Experimentally, Ag (Fm-3m) has a volume of 16.87 Å³/atom (diffraction). At the PBE level, metallic silver (Fm-3m) shows an atomic volume of 17.7 Å³ per atom. At the r2SCAN+rVV10 level, Pt2Ge (I4/mmm) shows an atomic volume of 16.4 Å³ per atom.